With HSE06 hybrid DFT, we obtain for K2TiWO6 (space group No. 99) a ΔEf of -2.4 eV/atom. With r2SCAN meta-GGA, we obtain for Sc3RhPd2Al3 (space group No. 189) a ΔEf of -0.9 eV/atom. Calculations on baryte (barium sulfate) with HSE06 hybrid DFT yield a ΔEf of -2.4 eV/atom. In experiments on BaSO4 (Pnma), the formation enthalpy is -1473.2 kJ/mol (298 K). Calculations on MoRe2B (space group No. 63) with r2SCAN meta-GGA yield a ΔEf of -0.3 eV/atom. Calculations on NaNCO (space group R3m) with SCAN yield a ΔEf of -1.1 eV/atom. As measured, it has a formation enthalpy of -405 kJ/mol (298.15 K, critically evaluated thermochemical data). With r2SCAN+rVV10, we obtain for Sr3PN (space group Pm-3m) a ΔEf of -1.0 eV/atom. With GGA-PBEsol, we obtain for GaScInN3 (space group No. 107) a ΔEf of -0.6 eV/atom. Calculations on TaXeF7 (space group P1) with r2SCAN+D4 yield a ΔEf of -2.5 eV/atom. With r2SCANh, we obtain for cotunnite-type CaH2 (space group Pnma) a ΔEf of -0.7 eV/atom. Experiment gives CaH2 (Pnma) a formation enthalpy of -44.5 kcal/mol, or -0.643 eV/atom (298 K). Calculations on ordered Cd0.5Zn0.5S (space group No. 186) with rev-vdW-DF2 (remark: doubtful: it includes the strain energy of another functional's geometry) yield a ΔEf of -0.8 eV/atom. Calculations on NaLi2Zn3P3 (space group No. 160) (treated as non-magnetic) with r2SCAN+rVV10 yield a ΔEf of -0.5 eV/atom. With GGA-PBEsol, we obtain for PbAg2S2 (space group No. 164) a ΔEf of -0.2 eV/atom.